Calculated properties

## orthorhombic BaRbPO₄ (space group Pnma, no. 62)
r²SCAN results
maximum phonon frequency: 1080 cm⁻¹
highest longitudinal-optic mode frequency at the Brillouin zone centre: 1080 cm⁻¹
centroid of the phonon DOS: 382 cm⁻¹
Debye temperature from the mean phonon frequency: 732 K
maximum phonon gap width Δω_max: 343 cm⁻¹
zero-point energy: 71.0 meV/atom

## orthorhombic PdSrP (space group Pmc2₁, no. 26)
r²SCAN results
Pd 4d electron count per atom (filled states): 9.4
Pd 4d-band center vs. VBM (occupied states): -3.48 eV
P 3p electron count per atom (filled states): 4.3
P 3p-band center vs. VBM (occupied states): -2.93 eV

## orthorhombic Sn₂La₅Si (space group Pbam, no. 55)
r²SCAN results
mean La Bader volume: 27.9 Å^3
mean Sn Bader volume: 44.7 Å^3
mean Si Bader volume: 37.9 Å^3

## trigonal GaBN₂ (space group P3m1, no. 156)
evGW0@r2SCAN results
theoretical minimum direct band gap: 5.177 eV

## trigonal RuRaTeO₆ (space group P312, no. 149)
r²SCAN results
magnitude of the Ru spin magnetic moment with spin-orbit coupling: 1.15 μ_B

## monoclinic CoCa₂ (space group C2/m, no. 12)
r2SCAN+rVV10 results
remark: metallic, and in good metals electrons carry most of the heat
B/G: 1.67
compressional wave velocity: 3.77 km s⁻¹
transverse elastic wave velocity vt: 2.17 km s⁻¹
mean acoustic wave velocity: 2.41 km s⁻¹
Debye temperature θD: 232 K
minimum lattice contribution to the thermal conductivity: 0.47 W/m-K

## rhombohedral NbSrO₃ (space group R3̄c, no. 167)
HISS results
remark: doubtful: it includes the strain energy of another functional's geometry
relative energy vs. the I4/mcm polymorph: 0.64 meV/atom

## triclinic SnCrSeO₄ (space group P1, no. 1)
r2SCAN+U+rVV10 results
largest atom-resolved magnetic moment: 2.40 μ_B
μ_0M_s: 0.00 T
E(lowest non-FM order) − E(FM): -57 meV per magnetic atom

## ThP2S6 (space group P42/m), at 600 K
r2SCAN+rVV10 results
κph: 0.97 W/m-K
lattice contribution to thermal conductivity in the isotopically pure limit: 0.97 W/m-K
lattice thermal conductivity of a polycrystal with 100 nm grains: 0.75 W/m-K
lattice thermal diffusivity (D_lat): 0.64 mm²/s
heat capacity at constant volume (Cv): 1.51 MJ/(m³ K)
Cv-weighted anharmonic phonon linewidth as % of frequency: 4.6

## hexagonal Rh₆YbAs₄ (space group P6̄m2, no. 187)
r²SCAN results
electronic density of states at the Fermi level N(EF): 0.74 per eV per atom

## LiMo2SbO8 (space group C2/c)
r²SCAN results
O 2p electron count per atom (filled states): 4.8
O 2p-band center vs. VBM (occupied states): -3.24 eV

## orthorhombic Pt₄Ba₃Ge₄ (space group Immm, no. 71)
r²SCAN results
5d-projected local density of states at the Fermi level per eV per barium atom: 0.43
5d-projected local density of states at the Fermi level per eV per platinum atom: 0.31
4s-projected local density of states at the Fermi level per eV per germanium atom: 0.038
4p-projected local density of states at the Fermi level per eV per germanium atom: 0.59

## ScO2 (space group C2/m), S on O's site, site 4i at 0.4 0 0.55, in equilibrium with the phases into which the crystal would decompose
r2SCAN with HSE06 band edges results
formation energy E_f of the defect with charge +2 for a Fermi level at the top of the valence band: 6.06 eV
formation energy E_f of the defect with charge +1 for a Fermi level at the top of the valence band: 7.80 eV
formation energy E_f of the defect with charge 0 for a Fermi level at the top of the valence band: 9.06 eV

## monoclinic Au₂PdNiO₄ (space group C2/m, no. 12)
r2SCAN+U results
magnetic moment per atom: 0.00 μB/atom

## luzonite-type Ga₃InP₄(100) surface
the study of adsorption in HSE06 (starting from r2SCAN's structures) results
CO adsorption energy (HSE06): -0.07 eV

## C6H7NO5 (space group P-1)
r2SCAN+rVV10 results
formation energy: -0.61 eV/atom

## tetragonal Ag₂Pd₅Mg (space group I4/mmm, no. 139)
r²SCAN results
imaginary part of the interband dielectric function at 0.5 eV: 77
imaginary part of the interband dielectric function at 0.75 eV: 51
imaginary part of the interband dielectric function at 1 eV: 44
imaginary part of the interband dielectric function at 1.25 eV: 33
imaginary part of the interband dielectric function at 1.5 eV: 24
imaginary part of the interband dielectric function at 2 eV: 16

## monoclinic SiP₂O₇
r²SCAN results
average second-order on-site IFC of Si atoms: 486 N/m
average second-order on-site IFC of P atoms: 1081 N/m
average second-order on-site IFC of O atoms: 434 N/m

## rhombohedral IrLaSi₂ (space group R3̄m, no. 166)
r²SCAN results
ε′(633 nm): 1.6
imaginary part of the dielectric function at 633 nm: 12

## MgAu4Zn3 (space group P4/mmm)
r²SCAN results
density of states at the Fermi level with spin-orbit coupling: 0.25 per eV per atom

## orthorhombic NbP (space group Pnma, no. 62), on the lattice of WP
GGA-PBEsol results
electrical resistivity at 300 K: 37.8 μΩ cm
experiment: unstrained NbP (I41md): resistivity = 73 μΩ cm (300 K)

## monoclinic FeSrLiF₆ (space group P2₁/c, no. 14)
r2SCAN+U results
theoretical minimum direct band gap: 4.03 eV

## cubic Hf₃MgN₄ (space group Pm3̄m, no. 221)
DFT-LDA results
wavenumber of the lowest-lying optical phonon at the Brillouin zone centre (negative if imaginary): 143.4 cm⁻¹

## rhombohedral Ga₂Ir₂Ta₂Zr (space group R3̄m, no. 166)
r²SCAN results
single-crystal elastic constant C11: 311 GPa
single-crystal elastic constant C12: 140 GPa
single-crystal elastic constant C13: 99.5 GPa
single-crystal elastic constant C33: 213 GPa
single-crystal elastic constant C44: 76.4 GPa
single-crystal elastic constant C14: -18.4 GPa